First-principles data

Within DFT (LDA), SnFe2La (P63/mmc) (constrained to the LaFe2Ge lattice) (remark: doubtful: the result may have an error that comes from the set-up or the analysis) is found to have an E_MCA (positive: easy axis, negative: easy plane) of 0.011 meV/atom and a magnetocrystalline anisotropy constant K (K > 0 for an easy axis) of 0.103 MJ/m³. CsRbV2N4 (F-43m) was studied in DFT-PBEsol (remark: without LO-TO splitting), where its maximum zone-center phonon frequency (no LO-TO splitting) equals 1055 cm⁻¹. Pb5Ge3O11 (P3) was studied in AM05, where its incompressibility equals 32 GPa. When it is measured, the bulk modulus is 39.51 GPa (trigonal, single crystal, 298 K, Hill average of single-crystal constants, adiabatic, ultrasonic pulse). In2Cu2MgS5 (P1) (P1-ordered) was studied in CAM-B3LYP, where its calculated band-gap energy equals 3.91 eV. orthorhombic Ga2Se3 was studied in r2SCAN+rVV10 and r2SCAN, where its electron Fröhlich coupling constant equals 0.428, its binding energy of the electron polaron equals 11 meV, its electron polaron effective mass equals 0.17 m_0, its Fröhlich α (holes) equals 1.05, its hole polaron binding energy equals 29 meV and its effective mass of the hole polaron equals 1.1 m_0. Within r2SCAN-L, Al2GaZr (I4/mmm) is found to have a ΔEf of -0.50 eV/atom. FeMnLa2Si4 (Amm2) was studied in DFT-r2SCAN, where its slope of ln(magnetic moment) vs. ln(volume) equals 1.26 and its inverse volume compressibility equals 88.4 GPa. Within HSE12, Mg2HgZn2Te5 (R3m) is found to have a calculated band-gap energy of 1.70 eV. IrInSe3 (R-3) was studied in r2SCAN with spin–orbit coupling (remark: The undoped crystal's own electrons and holes change the coefficient by 10 μV/K or more up to 10¹⁸ per cm³ at 300 K, up to 10²⁰ at 600 K and up to 10²⁰ at 900 K, and the second set's often at heavier doping and lower temperature too. Those values, of which some even have their sign reversed, hang on the gap, and on giving electrons and holes the same relaxation time. r2SCAN usually makes a gap too narrow. HSE06 gives these bands a gap of 0.73 eV), where its Sa (undoped, 300 K) equals -306 μV K⁻¹, its Sa (undoped, 600 K) equals -124 μV K⁻¹, its Sa (undoped, 900 K) equals -56 μV K⁻¹, its undoped thermopower at 300 K with ∇T along c equals -405 μV K⁻¹, its undoped thermopower at 600 K with ∇T along c equals -223 μV K⁻¹ and its undoped thermopower at 900 K with ∇T along c equals -220 μV K⁻¹. Within DFT-r2SCAN, ZrLi2Rb2O4 (C2/m) is found to have a ΔEf of -2.42 eV/atom. colquiriite-type NiCaLiF6 was studied in r2SCAN+U, where its stiffness coefficient c11 equals 111 GPa, its stiffness coefficient c12 equals 48.9 GPa, its stiffness coefficient c13 equals 54.8 GPa, its stiffness coefficient c33 equals 99.6 GPa, its stiffness coefficient c44 equals 48.3 GPa and its stiffness coefficient c15 equals 16.1 GPa. TiVPtZn (F-43m) was studied in DFT-r2SCAN, where its Fermi-level DOS including spin-orbit effects equals 0.03 per eV per atom and its cohesive energy with SOC equals 4.62 eV/atom. Within HSE06@PBE, ordered MoS0.75Te1.25 (P1) is found to have a calculated largest energy gap near the Fermi level of 0.790 eV and a calculated HOMO-LUMO gap of 0.790 eV. Within r2SCAN+U, Ni and Ru on each other's sites in La2NiRuO6 (P21/c) (charge: 0) is found to have a swap energy ΔE_swap for two nearby atoms of 0.44 eV. Within r2SCAN+rVV10, C8H14N4OS (P-1) is found to have a bulk modulus divided by modulus of rigidity of 1.83, a longitudinal elastic wave velocity (vl) of 3.81 km s⁻¹, a transverse sound velocity of 2.14 km s⁻¹, an average sound velocity of 2.38 km s⁻¹, a Debye temperature TD of 341 K and a minimum lattice thermal conductivity of 1.0 W/(m·K). AlCr2Ti2C3 MAX phase (double counting: fixed, bands: pbesol, kelvin: 600) was studied in PBEsol+DMFT at 600 K with a fixed double counting, where its smaller of the magnetic-ion shares of the valence and conduction band edge states in DMFT, taken as 0 when no gap exists or a wide band sets it equals 0.00 %. Within DFT-r2SCAN, CoPtGeAs (P3m1) is found to have an average partial charge on cobalt by Bader partitioning of 0.07 e, an average partial charge on platinum by Bader partitioning of -0.56 e, an average partial charge on germanium by Bader partitioning of 0.47 e and an average partial charge on arsenic by Bader partitioning of 0.01 e. Within r2SCAN+rVV10, Sn2Pt (Pa-3) (nonmagnetic calculation) is found to have a cell volume per atom of 23.1 Å3/atom. In the lab, Sn2Pt (Fm-3m) shows a volume of 22.25 Å³/atom (diffraction). ZnPbSSe (R3m) was studied in DFT-r2SCAN, where its calculated minimum vertical band gap equals 1.263 eV. Within DFT-r2SCAN, CaCu9In2 (R-3m) is found to have a cell volume per atom of 14.6 Å3/atom. CdAlRhS4 (P4122) was studied in r2SCAN shifted to the HSE06 gap, where its refractive index in the long-wavelength limit equals 2.73, its high-frequency dielectric constant equals 7.45, its refractive index at 589 nm equals 2.96, its birefringence in the long-wavelength limit equals 0.034, its double refraction for 589 nm light equals 0.054 and its Abbe number equals 8.5. Within DFT-r2SCAN, Ru2TiGe (P4/mmm) is found to have a stiffness coefficient c11 of 382 GPa, a stiffness coefficient c12 of 190 GPa, a stiffness coefficient c13 of 162 GPa, a stiffness coefficient c33 of 404 GPa, a stiffness coefficient c44 of 120 GPa and a stiffness coefficient c66 of 155 GPa. Within DFT-HSE06, rock-salt RbBr (Fm-3m) is found to have a ΔEf of -1.90 eV/atom. When it is measured, the formation enthalpy is -389.2 kJ/mol (298 K). Within r2SCAN with HSE06 band edges, the point defect Li_{Sr} in monoclinic ScSr2SbO6 is found to have a ZPL (e⁻ capture at q = 0) of 4.80 eV, a Franck–Condon shift for electron capture at charge 0 of 1.11 eV, a ⟨ħω⟩ (e⁻ capture, initial q = 0) of 57 meV, a lower-bound estimate of the Huang–Rhys parameter S for electron trapping in charge state 0 of 19.5, a classical barrier for nonradiative electron capture in the 0 charge state of 3.09 eV and a vertical emission energy for radiative electron capture by the 0 state of 3.69 eV.